Calculated properties

* La<sub>2</sub>N<sub>7</sub>P<sub>3</sub> (space group C2/c, No. 15), temperature: 300 K: DFT-r2SCAN lattice thermal conductivity (a) 15 W/(m K), lattice thermal conductivity (b) 14 W/(m K), lattice thermal conductivity (c) 17 W/(m K)
* CoNi3Cu2Al6 (space group Amm2), Pb substituting for Al (next to 6 Al, 2 Cu and 6 Ni), 1 in 12: DFT-HSE06 substitution energy 2.60 eV
* Li<sub>4</sub>RaN<sub>2</sub> (lithium radium nitride) (space group I4<sub>1</sub>/amd, No. 141): r2SCAN shifted to the HSE06 gap theoretical onset above band gap 0.47 eV, onset of direct absorption at 10 per μm 2.47 eV, direct absorption at 589 nm 5.7 per μm, efficiency of an ideal solar cell 0.5 μm thick by direct absorption 19.4 %
* intermetallic CuRhAl<sub>4</sub> (space group Cmmm, No. 65): LAK (remark: doubtful: it includes the strain energy of another functional's geometry) energy of formation -0.46 eV per atom
* SrTi2F10 (space group C2/c): DFT-r2SCAN bulk over shear modulus 2.29, longitudinal sound speed 4.84 km/s, transverse sound speed 2.54 km/s, mean sound speed 2.84 km/s, Debye temperature 361 K, minimum lattice thermal conductivity 1.0 W/(m K)
* Mg2SnF6 (space group C2/c): a hybrid's calculation of manganese's light (HSE06 ΔSCF on r2SCAN+U's structure, scaled to measurement) energy of Mn²⁺'s emission 2.157 eV
* intermetallic Ca<sub>2</sub>Zn<sub>2</sub>In (space group Immm, No. 71): DFT-r2SCAN states at the Fermi level per eV per atom of its element (Ca 3d) 0.47, states at the Fermi level per eV per atom of its element (Zn 3d) 0.007, states at the Fermi level per eV per atom of its element (In 5s) 0.023, states at the Fermi level per eV per atom of its element (In 5p) 0.42
* Na<sub>2</sub>SrP<sub>2</sub>S<sub>6</sub>·8H<sub>2</sub>O (space group C2/c, No. 15): DFT-HSE06 theoretical band gap 4.52 eV